Q: What does HSE06@PBE give for calcite-type GaBO3 (space group R-3c) (-1% uniaxial strain along [1-100])?
A: The calculated bandgap energy is 6.08 eV.

Q: What does PBEsol give for BaSn3 (space group P63/mmc)?
A: The calculated bandgap energy is 0.00 eV.
Experimentally, it has a band gap of 0 eV (metallic, no gap).